DFT results

SrOs2Si2 (strontium osmium silicide) (space group I4/mmm, tetragonal) by DFT-PBEsol => resistivity at 300 K 21.4 μΩ cm
Y2GaI2 (yttrium gallium iodide) (space group P-3m1, trigonal) by DFT-PBEsol => resistivity at 300 K 83.5 μΩ cm
molybdenum (space group Im-3m, cubic) by DFT-PBEsol (remark: doubtful) => resistivity at 300 K 5.3 μΩ cm [expt.: resistivity 5.4 μΩ cm (bcc, ideal (bulk) value)]
B2 CdSc (space group Pm-3m, cubic) by DFT (r2SCAN) (remark: doubtful) => resistivity at 300 K 18.4 μΩ cm
B2 CuPd (space group Pm-3m, cubic), at 10 GPa by DFT-PBEsol => resistivity at 300 K 3.9 μΩ cm [expt.: CuPd (Pm-3m) at ambient pressure: resistivity 5.48 μΩ cm (polycrystal, 295 K, resistometry)]
intermetallic NiCu3 (space group Pmmm, orthorhombic) by DFT-PBEsol => resistivity at 300 K 2.9 μΩ cm [expt.: Cu0.75Ni0.25 (alloy, Fm-3m): resistivity 30.6 μΩ cm (polycrystal, 293 K, annealed, nominal composition)]
AlB2-type vanadium diboride, at 10 GPa by DFT-PBEsol => resistivity at 300 K 6.5 μΩ cm [expt.: VB2 (AlB2 type, P6/mmm) at ambient pressure: resistivity 16 μΩ cm (293 K)]
α-scandium, [0001] axis strained uniaxially by -1.5% by DFT (r2SCAN) => resistivity at 300 K 51.4 μΩ cm [expt.: unstrained Sc (P63/mmc): resistivity 56 μΩ cm (290 to 300 K)]
intermetallic LuIn3 (space group Pm-3m, cubic) by DFT-PBEsol => resistivity at 300 K 11.9 μΩ cm [expt.: resistivity 13.6 μΩ cm (AuCu3 type, single crystal, 300 K, four-probe dc)]
tetragonal LaC2 (space group I4/mmm) by DFT (r2SCAN) => resistivity at 300 K 16.2 μΩ cm
rock-salt lanthanum monosulphide (space group Fm-3m, cubic) by DFT-PBEsol => resistivity at 300 K 14.4 μΩ cm [expt.: resistivity 25 μΩ cm (cubic)]
intermetallic LiIr3 (space group Imm2, orthorhombic) by DFT-PBEsol => resistivity at 300 K 14.7 μΩ cm
B2 YZn (space group Pm-3m), +2% biaxial strain in the (001) plane, other dimensions held by DFT (r2SCAN) => resistivity at 300 K 38.6 μΩ cm [expt.: unstrained YZn (β' (ordered beta-brass type), Pm-3m): resistivity 30 μΩ cm (single crystal, 298 K, approximate value)]
LiNiBeSi (lithium nickel beryllium silicide) (space group F-43m, cubic) by DFT-PBEsol => resistivity at 300 K 7.9 μΩ cm
LaIrSi3 (lanthanum iridium silicide) (space group I4mm, tetragonal) by DFT-PBEsol => resistivity at 300 K 25.0 μΩ cm
CaNi2Ge2 (space group I4/mmm) by DFT-PBEsol => resistivity at 300 K 17.6 μΩ cm
AlB2-type tantalum diboride, at 4 GPa by DFT-PBEsol => resistivity at 300 K 8.8 μΩ cm [expt.: TaB2 (AlB2 type, P6/mmm) at ambient pressure: resistivity 33 μΩ cm]
intermetallic MgAg2 (space group Cmcm, orthorhombic) by DFT-PBEsol => resistivity at 300 K 4.0 μΩ cm
RhCuH2 (space group R-3m) by DFT-PBEsol => resistivity at 300 K 12.8 μΩ cm
intermetallic CaYCdTl (space group F-43m, cubic) by DFT (r2SCAN) => resistivity at 300 K 17.9 μΩ cm
B2 AlIr, at 6 GPa by DFT-PBEsol => resistivity at 300 K 3.1 μΩ cm
B2 cobalt monoaluminide, under biaxial strain of -1.6% in the (001) plane by DFT-PBEsol => resistivity at 300 K 4.5 μΩ cm [expt.: unstrained CoAl (Pm-3m): resistivity 16.6 μΩ cm]
CuIr (space group P4/mmm) by DFT-PBEsol => resistivity at 300 K 14.3 μΩ cm
YZnGa (space group P63mc) by DFT-PBEsol => resistivity at 300 K 18.1 μΩ cm